DFT results

Formula  Space group  Case  Functional  Remark  Result  measured
CdMgTe₂  P4̄m2, tetragonal  -  r2SCAN+rVV10 shifted to the HSE06 gap  -  RI at 589 nm (polarization ⊥ c) 2.69; index of refraction for c-polarized light (589 nm) 2.68  -
CrHP2O7·7H2O  P-1  -  r2SCAN+U+rVV10  -  energy above the hull (EAH) 0.0 meV per atom; crystallographic density D_x 2.15 g cm⁻³  -
BaN₂Zr  P4/nmm, tetragonal  O replacing N (ON), site 2c at 0.25 0.25 0.68  r2SCAN with HSE06 band edges  -  (0/+) level's depth below the conduction band minimum 0.00 eV  -
K₂AlF₅·H₂O  Cmcm, orthorhombic  -  DFT (r2SCAN)  -  elastic stiffness C11 23.0 GPa; elastic stiffness C12 20.7 GPa; elastic stiffness C13 8.5 GPa; elastic stiffness C22 55.4 GPa; elastic stiffness C23 29.3 GPa; elastic stiffness C33 97.1 GPa  -
Au₄Sn₄Sr₃  Immm, orthorhombic  -  DFT (r2SCAN)  -  real dielectric function ε_1(633 nm) -6.1; absorptive part ε_2 of the complex permittivity for 633 nm light 12  -
CoF₆Pt  R3̄, rhombohedral  -  r2SCAN+U  -  shear modulus μ 27 GPa; tensile modulus 66 GPa  -
C₃N₂Ti₈  C2/m, monoclinic  -  DFT (r2SCAN)  -  elastic stiffness C46 -3.9 GPa  -
glassy Al₀.₅₇Mg₀.₃₃Si₀.₁O₁.₃₈₅  -  -  r2SCAN+rVV10  a learned potential made the glass  mean Born effective charge (BEC) on aluminum atoms 2.66 e; mean Born effective charge (BEC) on magnesium atoms 2.03 e; mean Born effective charge (BEC) on oxygen atoms -1.80 e; mean Born effective charge (BEC) on silicon atoms 3.08 e  -
MnC6O2N6H8  C2/m  -  r2SCAN+rVV10  -  crystallographic density D_x 1.66 g cm⁻³  -
AlF₆PbTl  Imma, orthorhombic  -  DFT (r2SCAN)  -  energy above the hull (EAH) 26 meV per atom; cohesion energy 4.53 eV per atom; crystallographic density D_x 6.31 g cm⁻³; ΔE_f with SOC -2.936 eV per atom  -
Al₂CrO₅  C2/c, monoclinic  -  r2SCAN+U  -  valence band effective density of states N_v at 300 K 3.2e+20 cm⁻³; energy offset ΔE to the next same-spin valence band 0.01 eV; energy separation between the spin-up and spin-down valence-band maxima 0.65 eV  -
F₆In₂Zr  C2/m, monoclinic  -  r2SCAN+rVV10 shifted to the HSE06 gap  -  long-wavelength refractive index 1.88; electronic dielectric constant 3.52; real refractive index (589 nm) 1.98; zero-frequency electronic birefringence Δn(0) 0.301; optical birefringence at 589 nm 0.435; Abbe value 11  -
orthorhombic AgInS₂  -  In self-interstitial (Inᵢ)  r2SCAN with HSE06 band edges  further charges may be stable  unpaired electron count at charge +3 0.00; unpaired electron count at charge +2 1; unpaired electron count at charge +1 0.00  -
MnO₈Rh₂Se  P2/m, monoclinic  -  DFT (PBEsol)  doubtful  V/N 10.1 Å³/atom  -
MgMoO₄Zn  Imma, orthorhombic  -  r2SCAN+U  -  net magnetization 0.00 μ_B/atom  -
BrCY  C2/m, monoclinic  -  r2SCAN+D4  -  crystallographic density D_x 4.60 g cm⁻³; DOS(E_F) 0.24 per eV per atom  -
BaGeZn  P4/nmm, tetragonal  -  DFT (PBEsol)  -  V/N 25.4 Å³/atom  BaGeZn (P63/mmc): volume 27.68 Å³/atom (diffraction)
μ-Fe₆Ta₇  -  (101̄1) surface plane, a half layer of Ta termination above 2 Fe and, on the other side, a half layer of Ta termination above Ta and Fe  DFT (r2SCAN)  -  mean surface excess energy per unit area 2.98 J/m^2; average of the principal surface stresses (mean of both faces, tension positive) 2.5 N/m  -
BiCl₆In  C2, monoclinic  -  r2SCAN+rVV10  -  number of electrons in occupied 6s states per Bi atom 2.0; barycentre of the filled part of the Bi 6s band referenced to the valence band edge E_v -8.63 eV; number of electrons in occupied 6p states per Bi atom 1.8; number of electrons in occupied 5s states per In atom 0.8; barycentre of the filled part of the In 5s band referenced to the valence band edge E_v -6.32 eV; number of electrons in occupied 5p states per In atom 1.4  -
Ca₂O₄Pd  Pbam, orthorhombic  Nd replacing Ca (NdCa)  r2SCAN with HSE06 band edges  further charges may be stable  emission linewidth at 300 K for hole capture by the 0 charge state 0.49 eV  -
Cd₀.₆₂₉Zn₀.₃₇₁Te  F4̄3m, cubic  disordered solid solution  r2SCAN+rVV10  -  E_f -0.52 eV per atom  -
AgAu₄Ba₂Bi₃  P4̄m2, tetragonal  -  rSCAN  -  theoretical VBM–CBM gap 0.00 eV  -
HgK₄P₂  R3̄m, rhombohedral  -  r2SCAN with spin–orbit coupling  -  hole-band spin splitting 0.00 meV; linear spin-splitting coefficient for holes 0.00 eV Å; CB spin splitting 0.00 meV; conduction-band spin-splitting constant α 0.00 eV Å  -
Ba₂CaTe₃  P3̄m1, trigonal  Li replacing Ca (LiCa)  r2SCAN+rVV10 with HSE06 band edges  further charges may be stable  luminescence band width at 300 K for capture of an electron by the defect with charge 0 0.37 eV  -
Na2TlPaTe4  P2/m  -  r2SCAN+rVV10  -  out-of-plane hole effective mass (⊥ ab) 0.39 m₀; m*_h,b 1.3 m₀; hole effective mass along the a axis 2.6 m₀  -
CaPSbSrZn  Cmc2₁, orthorhombic  at 300 K  r2SCAN+rVV10  -  size of cubic forces relative to harmonic forces in per cent for classical thermal motion 19; percentage of the inverse lifetime of heat-carrying phonons due to four-phonon collisions 9; tunnelling contribution as a percentage of thermal conductivity 6  -
BeCu₄Hf  R3m, rhombohedral  -  DFT (r2SCAN)  -  ħω_p (intraband, unscreened) 1.89 eV; energy of the lowest-lying plasmon 16.49 eV; interband absorption edge 0.49 eV; localized surface plasmon resonance quality factor −ε_1/ε_2 at 633 nm 0.47; solar-weighted absorptance of an optically thick sample 35 %; VLT (10 nm film) 16 %  -
FeCu2Zn  P4mm  -  DFT (r2SCAN)  -  number of electrons in occupied 3d states per Fe atom 6.8; E_F-referenced center of mass of the occupied Fe 3d partial DOS -2.76 eV; number of electrons in occupied 3d states per Cu atom 9.8; E_F-referenced center of mass of the occupied Cu 3d partial DOS -3.17 eV; number of electrons in occupied 3d states per Zn atom 10; E_F-referenced center of mass of the occupied Zn 3d partial DOS -7.74 eV  -
Br₃I₂Rb₆  C2/m, monoclinic  -  r2SCAN+rVV10  -  energy above the hull (EAH) 37 meV per atom; cohesion energy 2.79 eV per atom; crystallographic density D_x 3.18 g cm⁻³; ΔE_f with SOC -1.661 eV per atom  -
Ir₂PtW  Ama2, orthorhombic  -  DFT (r2SCAN)  -  400–700 nm absorption cross section per volume of a sphere in water in the small-particle limit 6.6 μm²/μm³; 700–1350 nm absorption cross section per volume of a sphere in water in the small-particle limit 3.5 μm²/μm³  -
Pnma CaSnO3(001) on Imma MgB7(010)  -  -  r2SCAN+rVV10 with HSE06 band edges  -  valence-band edge of CaSnO₃ above that of MgB₇ -3.23 eV; conduction-band edge of CaSnO₃ above that of MgB₇ -1.18 eV  -
Na3Fe2S4  Pnma  -  DFT (r2SCAN)  -  EFG tensor eigenvalue V_zz for Fe 8.77 ×10²¹ V/m²; Fe-site field-gradient asymmetry parameter 0.26  -